When RhGe4 (P3_121) is calculated with r²SCAN, the E_hull is 96 meV atom⁻¹, the cohesive energy is 4.32 eV/atom, the density of states at the Fermi level is 0.29 per eV per atom, the unrenormalised electronic heat capacity coefficient is 3.40 mJ/(mol K²) and the mass density is 7.49 g/cm³. When it is measured, the density is 7.56 g/cm³ (calculated from X-ray cell).

When MnFeIr4Ga2 (P4/mmm) is calculated with r²SCAN, the E_hull is 0.0 meV atom⁻¹, the cohesive energy is 5.70 eV/atom, the density of states at the Fermi level is 0.20 per eV per atom, the unrenormalised electronic heat capacity coefficient is 3.76 mJ/(mol K²), the mass density is 15.35 g/cm³ and the formation energy E_f calculated with spin–orbit coupling (SOC) is -0.423 eV/atom.

We ran r2SCAN+rVV10 on Sn2TaS2 (P6_3/mmc) and found that its E_hull is 114 meV atom⁻¹, its cohesive energy is 4.95 eV/atom, its density of states at the Fermi level is 0.36 per eV per atom, its unrenormalised electronic heat capacity coefficient is 4.25 mJ/(mol K²), its mass density is 7.11 g/cm³ and its formation energy E_f calculated with spin–orbit coupling (SOC) is -0.661 eV/atom.

We ran r²SCAN on NaZn13-type BaCu13 and found that its E_hull is 0.0 meV atom⁻¹, its cohesive energy is 3.77 eV/atom, its density of states at the Fermi level is 0.33 per eV per atom, its unrenormalised electronic heat capacity coefficient is 10.8 mJ/(mol K²) and its mass density is 8.19 g/cm³. When it is measured, the Sommerfeld coefficient is 27 mJ/(mol K²) (from the low-temperature heat capacity, on a single crystal).

We ran r²SCAN on La8RuAl2 (C2/m) and found that its E_hull is 39 meV atom⁻¹, its cohesive energy is 4.34 eV/atom, its density of states at the Fermi level is 0.80 per eV per atom, its unrenormalised electronic heat capacity coefficient is 20.8 mJ/(mol K²) and its mass density is 6.29 g/cm³.

When TlAg2HfCl8 (P-1) is calculated with r2SCAN+rVV10, the E_hull is 62 meV atom⁻¹, the cohesive energy is 3.51 eV/atom, the density of states at the Fermi level is 0.17 per eV per atom, the unrenormalised electronic heat capacity coefficient is 4.9 mJ/(mol K²), the mass density is 4.71 g/cm³ and the formation energy E_f calculated with spin–orbit coupling (SOC) is -1.335 eV/atom.

When SrNiIrSn2 (P4/nmm) is calculated with r²SCAN, the E_hull is 22 meV atom⁻¹, the cohesive energy is 4.48 eV/atom, the density of states at the Fermi level is 0.58 per eV per atom, the unrenormalised electronic heat capacity coefficient is 6.85 mJ/(mol K²), the mass density is 8.80 g/cm³ and the formation energy E_f calculated with spin–orbit coupling (SOC) is -0.454 eV/atom.

When Sc2V3Si4 (P2_1/c) is calculated with r²SCAN, the E_hull is 0.0 meV atom⁻¹, the cohesive energy is 5.30 eV/atom, the density of states at the Fermi level is 0.45 per eV per atom, the unrenormalised electronic heat capacity coefficient is 9.54 mJ/(mol K²) and the mass density is 4.42 g/cm³.

We ran r²SCAN on Mg6AuZn2 (P-3m1) and found that its E_hull is 92 meV atom⁻¹, its cohesive energy is 2.00 eV/atom, its density of states at the Fermi level is 0.28 per eV per atom, its unrenormalised electronic heat capacity coefficient is 6.03 mJ/(mol K²), its mass density is 4.61 g/cm³ and its formation energy E_f calculated with spin–orbit coupling (SOC) is -0.158 eV/atom.

When LaPtGeSi (Cmcm) is calculated with r²SCAN, the E_hull is 0.0 meV atom⁻¹, the cohesive energy is 5.65 eV/atom, the density of states at the Fermi level is 0.32 per eV per atom, the unrenormalised electronic heat capacity coefficient is 3.00 mJ/(mol K²), the mass density is 8.86 g/cm³ and the formation energy E_f calculated with spin–orbit coupling (SOC) is -1.105 eV/atom.

We ran r²SCAN on BaSrCa2Au (P4/mmm) and found that its E_hull is 38 meV atom⁻¹, its cohesive energy is 2.64 eV/atom, its density of states at the Fermi level is 0.73 per eV per atom, its unrenormalised electronic heat capacity coefficient is 8.60 mJ/(mol K²), its mass density is 3.82 g/cm³ and its formation energy E_f calculated with spin–orbit coupling (SOC) is -0.365 eV/atom.

When Ce2UN4 (Pbam) is calculated with r²SCAN, the E_hull is 0.0 meV atom⁻¹, the cohesive energy is 6.37 eV/atom, the density of states at the Fermi level is 0.83 per eV per atom, the unrenormalised electronic heat capacity coefficient is 13.72 mJ/(mol K²), the mass density is 8.83 g/cm³ and the formation energy E_f calculated with spin–orbit coupling (SOC) is -1.743 eV/atom.

We ran r2SCAN+rVV10 on RhSbTe4 (P2/m) and found that its E_hull is 48 meV atom⁻¹, its cohesive energy is 3.36 eV/atom, its density of states at the Fermi level is 0.42 per eV per atom, its unrenormalised electronic heat capacity coefficient is 5.94 mJ/(mol K²), its mass density is 7.46 g/cm³ and its formation energy E_f calculated with spin–orbit coupling (SOC) is -0.252 eV/atom.

We ran r²SCAN on MnAu3Zn4 (C2/m) and found that its E_hull is 76 meV atom⁻¹, its cohesive energy is 2.58 eV/atom, its density of states at the Fermi level is 0.27 per eV per atom, its unrenormalised electronic heat capacity coefficient is 5.12 mJ/(mol K²), its mass density is 12.07 g/cm³ and its formation energy E_f calculated with spin–orbit coupling (SOC) is -0.169 eV/atom.

We ran r²SCAN on Ba2AuIn3Ga4 (P-4m2) and found that its E_hull is 62 meV atom⁻¹, its cohesive energy is 3.11 eV/atom, its density of states at the Fermi level is 0.33 per eV per atom, its unrenormalised electronic heat capacity coefficient is 7.9 mJ/(mol K²), its mass density is 7.18 g/cm³ and its formation energy E_f calculated with spin–orbit coupling (SOC) is -0.507 eV/atom.

When La5V3O7S6 (Pmmn) is calculated with r²SCAN, the E_hull is 0.0 meV atom⁻¹, the cohesive energy is 6.19 eV/atom, the density of states at the Fermi level is 0.31 per eV per atom, the unrenormalised electronic heat capacity coefficient is 15.3 mJ/(mol K²) and the mass density is 5.45 g/cm³.

When YRh2Si2 (P4/nmm) is calculated with r²SCAN, the E_hull is 67 meV atom⁻¹, the cohesive energy is 5.99 eV/atom, the density of states at the Fermi level is 0.53 per eV per atom, the unrenormalised electronic heat capacity coefficient is 6.25 mJ/(mol K²) and the mass density is 7.11 g/cm³.

We ran r²SCAN on In2GaSn3 (C2/m) and found that its E_hull is 110 meV atom⁻¹, its cohesive energy is 2.79 eV/atom, its density of states at the Fermi level is 0.45 per eV per atom, its unrenormalised electronic heat capacity coefficient is 6.42 mJ/(mol K²), its mass density is 6.82 g/cm³ and its formation energy E_f calculated with spin–orbit coupling (SOC) is 0.110 eV/atom.

When SrYAu2Zn2 (P-3m1) is calculated with r²SCAN, the E_hull is 0.0 meV atom⁻¹, the cohesive energy is 3.30 eV/atom, the density of states at the Fermi level is 0.55 per eV per atom, the unrenormalised electronic heat capacity coefficient is 7.80 mJ/(mol K²), the mass density is 8.48 g/cm³ and the formation energy E_f calculated with spin–orbit coupling (SOC) is -0.707 eV/atom.

We ran r²SCAN on Hf3Ir2Au3 (P-62m) and found that its E_hull is 19 meV atom⁻¹, its cohesive energy is 6.21 eV/atom, its density of states at the Fermi level is 0.47 per eV per atom, its unrenormalised electronic heat capacity coefficient is 8.88 mJ/(mol K²), its mass density is 17.17 g/cm³ and its formation energy E_f calculated with spin–orbit coupling (SOC) is -0.772 eV/atom.

When Sc3CrPd12 (P4/mmm) is calculated with r²SCAN, the E_hull is 7 meV atom⁻¹, the cohesive energy is 4.73 eV/atom, the density of states at the Fermi level is 0.71 per eV per atom, the unrenormalised electronic heat capacity coefficient is 26.6 mJ/(mol K²) and the mass density is 9.82 g/cm³.

We ran r²SCAN on ZrNbW4 (F-43m) and found that its E_hull is 69 meV atom⁻¹, its cohesive energy is 7.36 eV/atom, its density of states at the Fermi level is 0.43 per eV per atom, its unrenormalised electronic heat capacity coefficient is 6.12 mJ/(mol K²), its mass density is 14.18 g/cm³ and its formation energy E_f calculated with spin–orbit coupling (SOC) is -0.018 eV/atom.

We ran r²SCAN on Y4CAsS2 (I4/mmm) and found that its E_hull is 109 meV atom⁻¹, its cohesive energy is 5.83 eV/atom, its density of states at the Fermi level is 0.20 per eV per atom, its unrenormalised electronic heat capacity coefficient is 3.84 mJ/(mol K²) and its mass density is 5.00 g/cm³.

We ran r²SCAN on InSn (Cmmm) and found that its E_hull is 118 meV atom⁻¹, its cohesive energy is 2.71 eV/atom, its density of states at the Fermi level is 0.48 per eV per atom, its unrenormalised electronic heat capacity coefficient is 2.28 mJ/(mol K²), its mass density is 7.20 g/cm³ and its formation energy E_f calculated with spin–orbit coupling (SOC) is 0.120 eV/atom.